{"formula": "CoLa2MoO6", "sg": "No. 14", "xc": "r2SCAN+U", "calculated density [g/cm^3]": 6.83, "decomposition energy (negative if stable) [meV atom⁻¹]": 8}
{"formula": "Cl2IY2", "sg": "No. 12", "xc": "r2SCAN+rVV10", "calculated density [g/cm^3]": 4.33, "decomposition energy (negative if stable) [meV atom⁻¹]": 30, "cohesive energy per atom [eV per atom]": 4.47}
{"formula": "Au2Be3Os", "sg": "No. 123", "xc": "r2SCAN meta-GGA", "calculated density [g/cm^3]": 13.95, "cohesive energy per atom [eV per atom]": 4.52, "DOS at the Fermi level [per eV per atom]": 0.31}
{"formula": "C4N4OsPb2", "sg": "No. 139", "xc": "r2SCAN meta-GGA", "calculated density [g/cm^3]": 4.79, "decomposition energy (negative if stable) [meV atom⁻¹]": 311, "cohesive energy per atom [eV per atom]": 5.46}
{"formula": "CoNSc", "sg": "No. 129", "xc": "r2SCAN meta-GGA", "calculated density [g/cm^3]": 5.59, "cohesive energy per atom [eV per atom]": 5.74, "DOS at the Fermi level [per eV per atom]": 0.417}
{"formula": "Li2NiP2", "sg": "No. 63", "xc": "r2SCAN+rVV10", "calculated density [g/cm^3]": 2.58, "decomposition energy (negative if stable) [meV atom⁻¹]": 199, "cohesive energy per atom [eV per atom]": 3.53}
{"formula": "SbTc", "sg": "No. 62", "xc": "r2SCAN meta-GGA", "calculated density [g/cm^3]": 9.91, "cohesive energy per atom [eV per atom]": 4.33, "DOS at the Fermi level [per eV per atom]": 0.86}
{"formula": "AlEu2O6Si", "sg": "No. 5", "xc": "r2SCAN meta-GGA", "calculated density [g/cm^3]": 5.53, "decomposition energy (negative if stable) [meV atom⁻¹]": 38, "cohesive energy per atom [eV per atom]": 6.22, "DOS at the Fermi level [per eV per atom]": 0.80}
{"formula": "GeO6TeZn", "sg": "No. 149", "xc": "DFT (PBE)", "calculated density [g/cm^3]": 5.90, "decomposition energy (negative if stable) [meV atom⁻¹]": -1, "cohesive energy per atom [eV per atom]": 4.12}
{"formula": "As2CaZn2", "sg": "No. 164", "xc": "DFT (PBEsol)", "calculated density [g/cm^3]": 5.226, "mean nearest-neighbor separation [Å]": 2.597, "unit-cell parameter a [Å]": 4.124, "unit-cell parameter c [Å]": 6.917, "mean distance between the arsenic site and the 4 closest atoms [Å]": 2.524, "expt.": "density = 5.06 g/cm³ (CaAl2Si2 type, X-ray density, X-ray diffraction), a = 4.162, c = 7.01 Å (diffraction)"}
{"formula": "GaInRu4Sc12", "sg": "No. 71", "xc": "r2SCAN meta-GGA", "calculated density [g/cm^3]": 4.98, "cohesive energy per atom [eV per atom]": 4.84, "DOS at the Fermi level [per eV per atom]": 0.80}
{"formula": "BeF4Fe", "sg": "No. 63", "xc": "DFT (PBE)", "calculated density [g/cm^3]": 3.18, "decomposition energy (negative if stable) [meV atom⁻¹]": 53, "cohesive energy per atom [eV per atom]": 4.76}